## Lu2Ir3Si5 (orthorhombic U2Co3Si5 type, Ibam, Z = 4, 300 K, Ibam setting, powder XRD)
Experimental results
volume of the conventional unit cell: 640.3 Å³